Calculated properties

ordered GaP₀.₄As₀.₂Sb₀.₄ in I-4m2
functional: DFT-PBEsol
optical transition energy (median): 3.489 eV

Fr₂AgTlI₆ in Fm-3m, Sn atom occupying a Tl lattice site (SnTl), 1 out of 4
functional: SCAN+rVV10
remark: doubtful: it includes the strain energy of another functional's geometry
substitution energy: -0.88 eV

Ba2Pd6AuB in R-3m
functional: DFT (r2SCAN)
color coordinate L*: 78
colour parameter a*: 1
CIELAB b*: 2
chroma (C*_ab): 2

Ca2Ag2SiO5 in P4/nbm
functional: DFT (r2SCAN)
magnetic moment: 0.00 μB/atom

LiWBr₆ in C2/m
functional: r²SCAN+U+rVV10 shifted to the HSE06 gap
theoretical absorption onset relative to the band gap: 0.06 eV
direct absorption edge (α = 10 μm⁻¹): 1.62 eV
α at 589 nm (direct transitions only): 13 per μm
ideal solar conversion efficiency of a 0.5 micron thick PV cell without phonon-assisted absorption: 31.3 %

Sr₂ReCdO₆ in Fm-3m
functional: DFT (r2SCAN)
magnetic moment: 0.10 μB/atom

Fr₂Li₂CoO₄ in P-1
functional: r²SCAN+U
m_h* (8° from b): 5.0 mₑ
hole eff. mass (19° from a): 37 mₑ

MgAs4 in P41212
functional: hybrid DFT (HSE06)
theoretical minimum direct energy gap: 1.50 eV
theoretical electronic band gap E_g with SOC included: 1.45 eV

rock-salt LaBi
functional: r²SCAN+rVV10
atomic volume: 36.4 A^3/atom

Rh4SnAs3 in Pm
functional: DFT (r2SCAN)
color coordinate L*: 76
colour parameter a*: 0.00
CIELAB b*: 3
chroma (C*_ab): 3

BaCu₂Se₂ in I4/mmm
functional: hybrid DFT (HSE06)
theoretical bandgap: 1.22 eV
experimental value: BaCu2Se2 (Pnma): band gap 1.8 eV (powder, 295 K, diffuse reflectance)

BaAu₁₂ in I4/mmm
functional: DFT (r2SCAN)
elastic tensor component C11: 174 GPa
elastic tensor component C12: 80.3 GPa
elastic tensor component C13: 104 GPa
elastic tensor component C33: 134 GPa
elastic tensor component C44: 14.5 GPa
elastic tensor component C66: 7.3 GPa

K₃PaGe₂Se₆ in C2/m
functional: hybrid DFT (HSE06)
theoretical bandgap: 2.12 eV

filled skutterudite PrRu₄P₁₂
functional: revTPSS
isotropic shear modulus: 102 GPa
polycrystalline Young's modulus E: 257 GPa
ν_iso: 0.253
elastic stiffness constant C11: 310 GPa
elastic stiffness constant C12: 105 GPa
elastic stiffness constant C13: 105 GPa

ordered In₀.₈Ga₀.₂P₀.₂Sb₀.₈ in R3m
functional: DFT (r2SCAN)
elastic stiffness constant C33: 93.43 GPa
elastic stiffness constant C44: 21.45 GPa
Poisson's ratio (Voigt–Reuss–Hill average): 0.295
theoretical Vickers hardness (H_v, empirical model): 3.374 GPa
aggregate compressional wave velocity V_P: 3.773 km s⁻¹
transverse acoustic velocity v_T in polycrystalline form: 2.035 km s⁻¹

Al₅C₃N in P6₃/mmc, Al vacancy (VAl), Wyckoff position 4f (1/3, 2/3, 0.05)
functional: r²SCAN with HSE06 band edges
(2-/3-) level relative to the valence band maximum: 1.36 eV
(2-/3-) level's depth below the conduction band minimum: 0.95 eV

Ba₄NiRe₂O₁₂ in R-3m
functional: r²SCAN+U shifted to the HSE06 gap
RI (long-wavelength limit): 2.28
high-frequency dielectric constant: 5.21
589 nm refractive index: 2.40
long-wavelength birefringence: 0.031
optical anisotropy Δn (589 nm): 0.028
Abbe number (ν_d): 14

YScRuRh in P4mm
functional: DFT (r2SCAN)
reflectance at a wavelength of 450 nm: 37 %
reflectance at a wavelength of 550 nm: 43 %
reflectance at a wavelength of 633 nm: 50 %
reflectance at a wavelength of 650 nm: 52 %

La8As4PSe3 in R-3m, Y substituting for La (next to 3 As and 3 Se), 1 in 16
functional: AM05
remark: doubtful: it includes the strain energy of another functional's geometry
substitution energy: 0.16 eV

La₂Pd₃Al₂ in Cmcm
functional: DFT (r2SCAN)
atomic volume: 21.4 A^3/atom

Sr₂ZnSe₂F₂ in P-4m2
functional: DFT (r2SCAN)
CBM effective mass: 0.29 mₑ

Ca2LaNbO6 in Pc, Ca on La's site
functional: r²SCAN with HSE06 band edges
unpaired-electron count n_unp at a net charge of +1: 0.00
unpaired-electron count n_unp at a net charge of 0: 1
unpaired-electron count n_unp at a net charge of -1: 0.00

Ce₃NiPt₂In₃ in P-62m
functional: DFT (r2SCAN)
density of states at the Fermi level: 1.47 per eV per atom

Cd5SSe2Te2 in Cm, (010) surface, 6.6 Å film
functional: DFT (r2SCAN)
surface IP: 5.72 eV